DFT results

At the r2SCAN+rVV10 level, ReBr3 [R-3m] shows a phonon entropy Sph(50 K) of 24.4 J/(mol K), a phonon entropy Sph(100 K) of 61.2 J/(mol K), a phonon entropy Sph(200 K) of 117.2 J/(mol K), a phonon entropy Sph(298 K) of 154.4 J/(mol K), a phonon entropy Sph(600 K) of 222.4 J/(mol K) and a phonon entropy Sph(1000 K) of 272.8 J/(mol K).

Measurements on NiP2 (Pa-3) find a heat capacity of 66.96 J/(mol K) (cubic pyrite type, ceramic, 303.64 K, calorimetry with 4He cooling). Measurements on NiP2 (C2/c) find a standard entropy of 73.3 J/(mol K) (298 K). At the GGA-PBEsol level, cubic NiP2 [Pa-3] shows a lowest zone-centre optic mode frequency (negative when imaginary) of 160.3 1/cm, an αV/3 (300 K) of 6.900 ppm/K, a Grüneisen γ(300 K) of 1.312, a heat capacity at constant pressure (300 K) of 62.55 J/(mol K) and a standard entropy at 298.15 K of 57.18 J/(mol K).

According to r²SCAN, Mg2Ag7Al2 [Imm2] has an energy above hull (E_hull) of 56 meV/atom, an atomization energy per atom of 2.86 eV/atom, a Fermi-level density of states of 0.21 per eV per atom, an unenhanced Sommerfeld coefficient γ of 5.4 mJ/(mol K²) and a theoretical density of 7.45 g/cm³.

At the r²SCAN level, SrVHO2 [P4/mmm] shows a heat capacity at constant volume (50 K) of 12.5 J/(mol K), a heat capacity at constant volume (100 K) of 38.0 J/(mol K), a heat capacity at constant volume (200 K) of 70.5 J/(mol K), a heat capacity at constant volume (298 K) of 88.0 J/(mol K), a heat capacity at constant volume (600 K) of 109.5 J/(mol K) and a heat capacity at constant volume (1000 K) of 118.0 J/(mol K).

At the r²SCAN level, TiCo3Zn2 [Cmmm] shows an atomization energy per atom of 3.79 eV/atom, a Fermi-level density of states of 0.29 per eV per atom, an unenhanced Sommerfeld coefficient γ of 4.14 mJ/(mol K²) and a theoretical density of 8.09 g/cm³.

At the r²SCAN level, NbCuZnAl [Pmmm] shows an energy above hull (E_hull) of 81 meV/atom, an atomization energy per atom of 4.09 eV/atom, a Fermi-level density of states of 0.40 per eV per atom, an unenhanced Sommerfeld coefficient γ of 3.76 mJ/(mol K²) and a theoretical density of 7.08 g/cm³.

According to r²SCAN, Ti3NiIr2In2Ga [Amm2] has an energy above hull (E_hull) of 16 meV/atom, an atomization energy per atom of 5.16 eV/atom, a Fermi-level density of states of 0.22 per eV per atom, an unenhanced Sommerfeld coefficient γ of 4.59 mJ/(mol K²), a theoretical density of 10.31 g/cm³ and a formation energy per atom including spin-orbit coupling of -0.644 eV/atom.

According to PBEsol+DMFT, D019 Fe3Ge [P63/mmc] has a Sommerfeld constant of 95.60 mJ/(mol K²).

At the PBEsol+DMFT level, Sb4CuNiC2S4 [Cm] shows a Sommerfeld constant of 13.70 mJ/(mol K²).

At the r²SCAN level, KNaTeO3·3H2O [P31c] shows a heat capacity at constant volume (50 K) of 52 J/(mol K), a heat capacity at constant volume (100 K) of 118 J/(mol K), a heat capacity at constant volume (200 K) of 183 J/(mol K), a heat capacity at constant volume (298 K) of 222 J/(mol K), a heat capacity at constant volume (600 K) of 280 J/(mol K) and a heat capacity at constant volume (1000 K) of 314 J/(mol K).

At the r²SCAN level, MgCoRuGe [F-43m] shows an energy above hull (E_hull) of 166 meV/atom, an atomization energy per atom of 4.26 eV/atom, a Fermi-level density of states of 0.28 per eV per atom, an unenhanced Sommerfeld coefficient γ of 2.68 mJ/(mol K²) and a theoretical density of 8.14 g/cm³.

At the PET-OMAD-S (machine-learned potential) level, SrBe2N2 [I4/mcm] (remark: doubtful: differences from other cells or methods may come from unequal k-meshes, smearings or other settings) shows an αV/3 (300 K) of 10.42 ppm/K, a linear thermal expansion coefficient perpendicular to the c axis at room temperature of 1.519 ppm/K, a linear expansion coefficient α∥c at room temperature of 28.23 ppm/K, a Grüneisen γ(300 K) of 1.225, a heat capacity at constant pressure (300 K) of 80.00 J/(mol K) and a standard entropy at 298.15 K of 74.35 J/(mol K).

At the r²SCAN level, PuOsGeH2 [Cmcm] shows an energy above hull (E_hull) of 4 meV/atom, an atomization energy per atom of 4.44 eV/atom, a Fermi-level density of states of 0.27 per eV per atom, an unenhanced Sommerfeld coefficient γ of 3.20 mJ/(mol K²), a theoretical density of 13.63 g/cm³ and a formation energy per atom including spin-orbit coupling of -0.447 eV/atom.

According to PBEsol+DMFT, Ru3Co [Immm] (same cell size and shape as Fe3Co) has a Sommerfeld constant of 32.656 mJ/(mol K²).

According to r²SCAN, Ti2Fe21B6 [Fm-3m] has an energy above hull (E_hull) of 75 meV/atom, an atomization energy per atom of 5.19 eV/atom, a Fermi-level density of states of 0.63 per eV per atom, an unenhanced Sommerfeld coefficient γ of 42.9 mJ/(mol K²) and a theoretical density of 7.20 g/cm³.

According to r2SCAN+rVV10, Mn4SnTe8 [R-3m] has an energy above hull (E_hull) of 53 meV/atom, an atomization energy per atom of 3.23 eV/atom, a Fermi-level density of states of 0.41 per eV per atom, an unenhanced Sommerfeld coefficient γ of 12.5 mJ/(mol K²), a theoretical density of 5.97 g/cm³ and a formation energy per atom including spin-orbit coupling of -0.362 eV/atom.

At the r²SCAN level, Cu3Se2Br [Cc] shows an energy above hull (E_hull) of 16 meV/atom, an atomization energy per atom of 3.26 eV/atom, a Fermi-level density of states of 0.66 per eV per atom, an unenhanced Sommerfeld coefficient γ of 9.30 mJ/(mol K²) and a theoretical density of 5.61 g/cm³.

According to r²SCAN, Y6Cu5Ga [Cmmm] has an energy above hull (E_hull) of 32 meV/atom, an atomization energy per atom of 4.22 eV/atom, a Fermi-level density of states of 0.52 per eV per atom, an unenhanced Sommerfeld coefficient γ of 14.8 mJ/(mol K²) and a theoretical density of 6.03 g/cm³.

At the r2SCAN, harmonic level, PbBAsO5 [P31] (element: Pb) shows a first phonon band gap edge ratio from r2SCAN (upper/lower, 1 when there is no gap) of 1.02, a zero-point vibrational energy (ZPVE) from the r2SCAN meta-GGA of 83.8 meV/atom, a r²SCAN-calculated S_vib at 298 K of 164.0 J/(mol K), a r2SCAN Pb-projected mean phonon frequency ⟨ω⟩ of 68 1/cm, a Pb-sublattice mean force constant at the r2SCAN level of 77 N/m and a single-axis r.m.s. atomic displacement √⟨u²⟩ of Pb at T = 0 K (r2SCAN meta-GGA) of 0.0372 Å.

At the r²SCAN level, CuCdF4 [I4/mcm] shows a phonon entropy Sph(50 K) of 12.6 J/(mol K), a phonon entropy Sph(100 K) of 45.0 J/(mol K), a phonon entropy Sph(200 K) of 107.4 J/(mol K), a phonon entropy Sph(298 K) of 156.0 J/(mol K), a phonon entropy Sph(600 K) of 252.6 J/(mol K) and a phonon entropy Sph(1000 K) of 327.0 J/(mol K).

According to r²SCAN, Y2Cu3Al9 [C2/c] has an energy above hull (E_hull) of 90 meV/atom, an atomization energy per atom of 4.04 eV/atom, a Fermi-level density of states of 0.34 per eV per atom, an unenhanced Sommerfeld coefficient γ of 11.2 mJ/(mol K²) and a theoretical density of 4.34 g/cm³.

According to r²SCAN, HfTiPd14 [P4/mmm] has an energy above hull (E_hull) of 33 meV/atom, an atomization energy per atom of 4.69 eV/atom, a Fermi-level density of states of 0.87 per eV per atom, an unenhanced Sommerfeld coefficient γ of 32.6 mJ/(mol K²), a theoretical density of 11.75 g/cm³ and a formation energy per atom including spin-orbit coupling of -0.411 eV/atom.

At the r²SCAN level, ordered Zr1.5Ti0.5CSe [P3m1] shows an energy above hull (E_hull) of 20 meV/atom, an atomization energy per atom of 6.58 eV/atom, a Fermi-level density of states of 0.20 per eV per atom, an unenhanced Sommerfeld coefficient γ of 1.88 mJ/(mol K²) and a theoretical density of 6.64 g/cm³.

According to PBEsol+DMFT, W3VSe5Te3 [Pm] has a Sommerfeld constant of 10.75 mJ/(mol K²).

At the PBEsol+DMFT level, Pd7Ag4 [C2/m] shows a Sommerfeld constant of 22.14 mJ/(mol K²).

According to r²SCAN, ZrCu5Zn7 [Imm2] has an energy above hull (E_hull) of 9 meV/atom, an atomization energy per atom of 2.90 eV/atom, a Fermi-level density of states of 0.46 per eV per atom, an unenhanced Sommerfeld coefficient γ of 14.2 mJ/(mol K²) and a theoretical density of 8.16 g/cm³.

In the lab, BaGa2B2O7 (Cmcm) shows a volume of 12.36 Å³/atom (diffraction). According to r²SCAN, BaGa2B2O7 [Cmcm] has an equilibrium volume at room temperature of 12.51 Å^3/atom, a crystal density (300 K) of 4.54 g/cm³, a static bulk modulus of 86 GPa, a bulk modulus at 0 K of 84 GPa, a bulk modulus at room temperature of 83 GPa and a heat capacity at constant pressure (T = 300 K) of 199 J/(mol K).

According to PBEsol, harmonic, Ba2InSbSe5 [Cmc2_1] has a top-to-bottom frequency ratio of the lowest-lying gap in the PBEsol phonon spectrum (1 when there is no gap) of 1.05, a phonon zero-point energy (ZPE) with the PBEsol functional of 20.2 meV/atom and a vibrational contribution to the entropy at T = 298 K from DFT-PBEsol of 398.7 J/(mol K).

When PtSb2 (Pa-3) is measured, the density is 10.964 g/cm³ (300 K) and the formation enthalpy is -161 kJ/mol (at 298 K, by direct synthesis calorimetry). According to r²SCAN, pyrite-type platinum diantimonide (PtSb2) [Pa-3] has an energy above hull (E_hull) of 0.0 meV/atom, an atomization energy per atom of 4.12 eV/atom, a Fermi-level density of states of 0.04 per eV per atom, an unenhanced Sommerfeld coefficient γ of 0.33 mJ/(mol K²), a theoretical density of 10.59 g/cm³ and a formation energy per atom including spin-orbit coupling of -0.516 eV/atom.

According to r²SCAN, ScHfAg [C2/m] has an energy above hull (E_hull) of 74 meV/atom, an atomization energy per atom of 4.52 eV/atom, a Fermi-level density of states of 0.72 per eV per atom, an unenhanced Sommerfeld coefficient γ of 5.07 mJ/(mol K²), a theoretical density of 8.82 g/cm³ and a formation energy per atom including spin-orbit coupling of -0.104 eV/atom.

At the PET-OMAD-S (machine-learned potential) level, GeSi2 [I-4m2] shows a lowest zone-centre optic mode frequency (negative when imaginary) of 94.13 1/cm, an αV/3 (300 K) of 3.338 ppm/K, a Grüneisen γ(300 K) of 0.479, a heat capacity at constant pressure (300 K) of 63.48 J/(mol K) and a standard entropy at 298.15 K of 72.18 J/(mol K).

According to r²SCAN, MoMnGaC [P6_3mc] has an energy above hull (E_hull) of 54 meV/atom, an atomization energy per atom of 4.97 eV/atom, a Fermi-level density of states of 0.44 per eV per atom, an unenhanced Sommerfeld coefficient γ of 4.12 mJ/(mol K²) and a theoretical density of 7.86 g/cm³.